Q: What does HSE give for AlCr(BO3)2 in R-3?
A: The heat of formation is -2.64 eV per atom.

Task: estimate the r2SCAN+rVV10 result for Ba2AsBr in R-3m.
Answer: heat of formation -1.89 eV per atom

Task: estimate the r2SCAN+rVV10 result for CsSnCl3 in Cmc21.
Answer: heat of formation -1.69 eV per atom

Task: estimate the r²SCAN result for Hf3Co2RhAs3 in P3m1, trigonal.
Answer: heat of formation -0.89 eV per atom

Q: What does GGA-PBEsol give for TiVAs2 in P-3m1, trigonal?
A: The heat of formation is -0.70 eV per atom.

Task: estimate the r2SCAN+rVV10 result for La6O5I6 in Pmm2, orthorhombic.
Answer: heat of formation -2.88 eV per atom

Q: What does r2SCAN+U give for CuNiF6 in R-3?
A: The heat of formation is -1.74 eV per atom.

Q: What does r²SCAN give for LuY2Ge2 in P4/mbm, tetragonal?
A: The heat of formation is -0.89 eV per atom.

Q: What does r²SCAN give for KBa in P-3m1, trigonal?
A: The heat of formation is 0.02 eV per atom.

Q: What does r²SCAN give for Cd(SCN)2 in C2/m, monoclinic?
A: The heat of formation is 0.06 eV per atom.
In experiments on Cd(SCN)2 (phase not stated), the formation enthalpy is 12.43 kcal/mol (298 K).

Q: What does r²SCAN give for YBe2C2 in P-3m1?
A: The heat of formation is -0.16 eV per atom.

Q: What does r²SCAN give for CsLu2F7 in Cmmm, orthorhombic?
A: The heat of formation is -4.14 eV per atom.

Task: estimate the r²SCAN result for AcTaO4 in I41/a, tetragonal.
Answer: heat of formation -3.51 eV per atom

Task: estimate the r²SCAN result for BiSbO2S in Cmcm, orthorhombic.
Answer: heat of formation -1.02 eV per atom

Task: estimate the PET-OMAD-S (machine-learned potential) result for ordered LiI0.25Cl0.75 in Pm-3m, cubic.
Answer: heat of formation -1.67 eV per atom

Q: What does HSE give for Ag2PdO2 in Immm, orthorhombic?
A: The heat of formation is -0.21 eV per atom.

Q: What does GGA-PBEsol give for HfAu2Zn in Fm-3m, cubic?
A: The heat of formation is -0.47 eV per atom.

Q: What does r2SCAN+rVV10 give for Ba3H4I2 in P3m1, trigonal?
A: The heat of formation is -1.19 eV per atom.

Task: estimate the LDA result for WVC in I-4m2, tetragonal.
Answer: heat of formation -0.21 eV per atom

Q: What does r2SCAN+rVV10 give for Sc2B2C in R-3m, rhombohedral?
A: The heat of formation is -0.70 eV per atom.

Q: What does GGA-PBE give for CaZn5 in P6/mmm, hexagonal?
A: The heat of formation is -0.25 eV per atom.
In experiments on CaZn5 (P6/mmm), the formation enthalpy is -33 kcal/mol (hexagonal, 298 K).

Q: What does r²SCAN give for FeSi-type PtGa (remark: doubtful: it includes the strain energy of another functional's geometry)?
A: The heat of formation is -0.68 eV per atom.
When it is measured, the formation enthalpy is -115 kJ/mol, or -0.594 eV per atom (by direct synthesis calorimetry).

Q: What does r²SCAN give for AuSnSe in P213?
A: The heat of formation is -0.27 eV per atom.

Task: estimate the r2SCAN+rVV10 result for BaUO4 in R-3m, rhombohedral.
Answer: heat of formation -3.42 eV per atom
Experiment gives BaUO4 (Pbcm) a formation enthalpy of -1988.2 kJ/mol (298 K).